Na3La2PrTe6 in C2/m, No. 12
functional: r2SCAN+rVV10
electron mass (at 4° from the normal to the ab plane): 0.54 m_e
electron mass (across that direction): 0.47 m_e

MgYSc2O in P4/mmm
functional: PBEsol
density of states within about 0.2 eV of the Fermi level: 0.699 states/eV per atom
shear modulus (Hill average): 55.64 GPa
Young's modulus (Hill average): 136.5 GPa
elastic constant C11: 132.6 GPa
elastic constant C12: 67.98 GPa
elastic constant C13: 44.82 GPa

Lu2CCl2 in R-3m, electrons
functional: r2SCAN + spin-orbit coupling
remark: The undoped crystal's own electrons and holes change the coefficient by 10 μV/K or more up to 10¹⁸ per cm³ at 900 K, and the second set's often at heavier doping and lower temperature too. Those values hang on the gap, and on giving electrons and holes the same relaxation time. r2SCAN usually makes a gap too narrow. HSE06 gives these bands a gap of 1.68 eV
Seebeck coefficient at 900 K (doping 1e+18 per cm³): -636 μV/K
Seebeck coefficient at 900 K (doping 1e+19 per cm³): -502 μV/K
Seebeck coefficient at 900 K (doping 1e+20 per cm³): -304 μV/K
Seebeck coefficient at 900 K (doping 1e+21 per cm³): -112 μV/K

Ni12GaSb3 in P4/mmm, No. 123
functional: r2SCAN
plasma frequency: 2.64 eV
rms Fermi velocity: 2.45 ×10⁵ m/s
resistivity times mean free path: 18.5 ×10⁻¹⁶ Ω m²
lowest plasma frequency: 1.95 eV
highest plasma frequency: 2.93 eV
resistivity times mean free path along best axis: 15.1 ×10⁻¹⁶ Ω m²

RbZn2(HPO4)(PO4) in P-1, No. 2, C_O, site 2i at 0.43 0.7 0.55
functional: r2SCAN with HSE06 band edges
zero phonon line (hole capture at charge 0): 3.22 eV
relaxation energy (hole capture at charge 0): 1.69 eV
mean phonon energy (hole capture at charge 0): 88 meV
classical barrier to nonradiative capture (hole capture at charge 0): 0.34 eV
emission peak if radiative (hole capture at charge 0): 1.53 eV
emission width at 300 K (hole capture at charge 0): 0.94 eV

Co3NiSi8 in Pm-3m, No. 221, +1.5% biaxial strain in the (110) plane
functional: GFN1-xTB (tight binding)
volume: 14.1 Å³/atom

K4Cm2(CO3)3F4 in C2, No. 5
functional: HSE06
calculated band gap: 6.14 eV

PdNb4Se8 in P6_3/mmc, No. 194
functional: r2SCAN
reflectance (450 nm): 42 %
reflectance (550 nm): 37 %
reflectance (633 nm): 33 %
reflectance (650 nm): 33 %

C40H24S2 in P-1, No. 2
functional: r2SCAN+rVV10
elastic constant (C24): 0.9 GPa
elastic constant (C25): -1.2 GPa
elastic constant (C26): 4.0 GPa
elastic constant (C34): -2.0 GPa
elastic constant (C35): 5.3 GPa
elastic constant (C36): -1.6 GPa

SO2 in Aea2, No. 41, -0.8% uniaxial strain along [100]
functional: r2SCAN+D3(BJ)
remark: doubtful: two programs disagree under rev-vdW-DF2
volume: 16.8 Å³/atom
lab value: unstrained SO2 (Aea2): volume = 18.45 Å³/atom (143 K, diffraction)

Ta2VFe3 in R-3m
functional: r2SCAN
elastic constant (C11): 366 GPa
elastic constant (C12): 140 GPa
elastic constant (C13): 124 GPa
elastic constant (C33): 351 GPa
elastic constant (C44): 64.0 GPa
elastic constant (C14): 4.9 GPa

VNi9Al2 in P4/mmm, No. 123
functional: r2SCAN
colour CIELAB (L*): 86
colour CIELAB (a*): -2
colour CIELAB (b*): 2
colour CIELAB (C*): 3

Sr3Ga2SbO9 in P-3m1, No. 164
functional: HSE06
sizes of the largest moments within atomic spheres (O): 0.30 μB

TiTa2W3 in P2/m, No. 10
functional: PBEsol
lowest optical phonon at the zone centre (negative if imaginary): 92.13 cm⁻¹
electron-phonon coupling constant λ: 0.499
electrons' mean free path at 300 K: 6.171 nm

CH on WTe2
functional: r2SCAN+rVV10
binding energy: 14.8 meV/Å²
spacing: 3.03 Å
interface dipole: -0.0775 eV

Y6AlSb2 in P-62m, No. 189
functional: r2SCAN+rVV10
states at the Fermi level: 0.69 per eV per atom